According to r2SCAN, ZrFe₆Ge₆ [Immm, #71] has a net magnetic moment of 0.00 μB/atom. At the r2SCAN with HSE06 band edges level, Si vacancy in Ag3Sn2Si3P6 [I-43m] (in the growth that favours it most) shows a formation energy with Fermi level at valence band top (charge -4) of 2.61 eV. According to PBEsol, ordered In₀.₈Ga₀.₂Sb [Imm2, #44] (+2.4% biaxial strain in the (001) plane) has a lowest optical phonon at the zone centre (negative if imaginary) of 36.75 cm⁻¹. At the r2SCAN+rVV10 level, RhBi3 [Pnma] shows a mean Bader charge (Rh) of -0.62 e and a mean Bader charge (Bi) of 0.21 e. At the phonons at Γ and the response to a field (r2SCAN+rVV10) level, AgCdInS3 [Cm] shows a static permittivity, as AMSET was given it of 9.6 and a polar phonon's effective energy of 33 meV. According to r2SCAN with HSE06 band edges, the Mg_Sc defect in pyrochlore Sc₂Si₂O₇ (remark: further charges may be stable) has a zero phonon line (electron capture at charge 0) of 4.71 eV, a relaxation energy (electron capture at charge 0) of 1.23 eV, a mean phonon energy (electron capture at charge 0) of 76 meV, a lower bound on the Huang Rhys factor (electron capture at charge 0) of 16.2, a classical barrier to nonradiative capture (electron capture at charge 0) of 2.48 eV and an emission peak if radiative (electron capture at charge 0) of 3.48 eV. According to HSE06, RbSb(SO₄)F₂ [Pna2₁, #33] has a calculated least direct gap of 6.41 eV, a calculated band gap with spin-orbit coupling of 6.13 eV and a calculated least direct gap with spin-orbit coupling of 6.30 eV. At the HSE06 level, Y₆InBiCO [F4̄3m, #216] shows a density of states within about 0.4 eV of the Fermi level of 0.524 states/eV per atom, a shear modulus (Hill average) of 51.96 GPa, a Young's modulus (Hill average) of 128.9 GPa, a highest zone-centre vibration of the computed cell of 461.2 cm⁻¹, an energy of mixing from Y6InBiO2 and Y6InBiC2 in the Fm-3m structure of -26.72 meV/atom and a Poisson's ratio (Hill average) of 0.240. At the r2SCAN level, SiAs2O7 [P63/m] shows a mean electron effective mass of 0.54 m_e. At the r2SCAN+rVV10 level, PdAu₂Sb₆ [P3̄1m, #162] shows a mean Bader basin volume (Pd) of 22.2 Å³, a mean Bader basin volume (Au) of 23.6 Å³ and a mean Bader basin volume (Sb) of 26.6 Å³. At the r2SCAN level, CaPdZn₂Ga [Imm2, #44] shows a states at the Fermi level of 0.41 per eV per atom. According to rVV10, GaClBr₂ [P1, #1] has a lowest optical phonon at the zone centre (negative if imaginary) of 62.96 cm⁻¹. At the r2SCAN+rVV10 level, a (101) slab of Rb₂C₆O₄Br₂·2H₂O [P2₁/c, #14] (outermost layer Br, subsurface a half layer of H and O) shows an outer atoms move out from slab middle (Br) of 0.01 Å. According to r2SCAN, Cd₂Sn₂SiO₈ [C2/m, #12] (at 10 GPa) (remark: doubtful: the cells may differ in a second way, such as a distortion that only some of them made, so their differences needn't come from the stated change) has a calculated smallest direct gap of 1.694 eV. According to r2SCAN, MgPd₆Al [P4/mmm, #123] has a field gradient Vzz (Mg) of -0.09 ×10²¹ V/m², a field gradient's asymmetry (Mg) of 0.00, a quadrupole coupling size (Mg) of 0.412 MHz, a highest NQR line (Mg) of 0.124 MHz and a field gradient Vzz (Al) of -0.04 ×10²¹ V/m². At the r2SCAN level, Sr₃NiGa₃ [C2/m, #12] shows a resistivity times mean free path along worst axis of 73.9 ×10⁻¹⁶ Ω m². According to r2SCAN, BaCaMgH₆ [R3, #146] has a net magnetic moment of 0.00 μB/atom. At the r2SCAN level, Lu₂CoGa₈ [P4/mmm, #123] shows a states at the Fermi level per eV per atom of its element (Lu 5d) of 0.38, a states at the Fermi level per eV per atom of its element (Lu 4f) of 0.007, a states at the Fermi level per eV per atom of its element (Co 3d) of 0.70, a states at the Fermi level per eV per atom of its element (Ga 4s) of 0.071 and a states at the Fermi level per eV per atom of its element (Ga 4p) of 0.21. At the r2SCAN level, hexagonal TbInO₃ [P6₃cm, #185] (at 300 K) shows a median free path (heat carriers) of 150 nm, a median speed (heat carriers) of 2.8 km/s and a median lifetime (heat carriers) of 35 ps. According to r2SCAN, LaAu₅Al₂ [Immm, #71] has a volume of 20.0 Å³/atom. At the SevenNet-0+D3(BJ) (machine-learned potential) level, YScGe2O7 [C2] shows a bulk modulus of 123 GPa. According to r2SCAN, a (011̄8) slab of ordered PrTe₀.₇₅Se₀.₂₅ [R3̄m, #166] has an adsorption energy of whole NH3 in r2SCAN of -0.87 eV. According to revPBE, gamma-CuI [F-43m] has a bulk modulus of 33 GPa. Experimentally, CuI (F-43m) has a bulk modulus of 36.6 GPa (powder, high-pressure neutron diffraction). According to PET-OMAD-S+D3(BJ) (machine-learned potential), Au2MgSiSe2Te2 [C2] has a bulk modulus of 39 GPa. At the r2SCAN level, Ba₇Cd₂Zn₄Hf₄O₂₁ [Cm, #8] shows a lattice thermal conductivity along a at 300 K by the Boltzmann equation in r2SCAN of 1.50 W/(m K), a lattice thermal conductivity along b at 300 K by the Boltzmann equation in r2SCAN of 1.52 W/(m K), a lattice thermal conductivity along c at 300 K by the Boltzmann equation in r2SCAN of 1.58 W/(m K), a free path beyond which half of the heat is carried at 300 K by the Boltzmann equation in r2SCAN of 40.0 nm, a mean lattice thermal conductivity with one isotope of each element at 300 K by the Boltzmann equation in r2SCAN of 1.54 W/(m K) and a share of the heat-carrying phonons' scattering that is by four-phonon collisions at 300 K by the Boltzmann equation in r2SCAN of 11.7 %. According to HSE06, C₁₃H₁₉ClGeN₂ [P1̄, #2] has a calculated least direct gap of 2.86 eV and a calculated band gap with spin-orbit coupling of 2.86 eV. According to r2SCAN+rVV10, fcc Al(110) on a hexagonal GaN(112̄0) substrate, lattice match 2 (remark: this method failed a lab check: work of separation) has a work of separation of 2.01 J/m². At the r2SCAN level, TaV₂Ga [P4/mmm, #123] shows a colour CIELAB (L*) of 80, a colour CIELAB (a*) of -3, a colour CIELAB (b*) of 10 and a colour CIELAB (C*) of 10. According to PET-MAD-S 1.6 (machine-learned potential), K₂HgSiSe₄ [I4̄2m, #121] (+1.2% uniaxial strain along [001]) has a volume of 27.8 Å³/atom. According to r2SCAN+rVV10, Tl₆SI₄ [P4/mnc, #128] has a field gradient Vzz (S) of 1.65 ×10²¹ V/m², a field gradient's asymmetry (S) of 0.00, a quadrupole coupling size (S) of 2.77 MHz, a highest NQR line (S) of 1.38 MHz, a field gradient Vzz (I) of 6.38 ×10²¹ V/m² and a field gradient's asymmetry (I) of 0.41. According to r2SCAN-L, the P_As defect (4-fold site) in LaCoNiAs₂ [Cmme, #67] (1 in 12) (remark: doubtful: it includes the strain energy of another functional's geometry) has a substitution energy of -0.53 eV. At the GAM level, wurtzite CdSe [P63mc] (+2.25% shear strain between [11-20] and [0001]) shows a hole mass (harmonic mean over directions) of 0.185 m_e, an energy relative to the unstrained cell of 0.635 meV/atom and a shear stress of 0.273 GPa. In the lab, unstrained CdSe (P63mc) shows a hole mass of 0.6 m_e.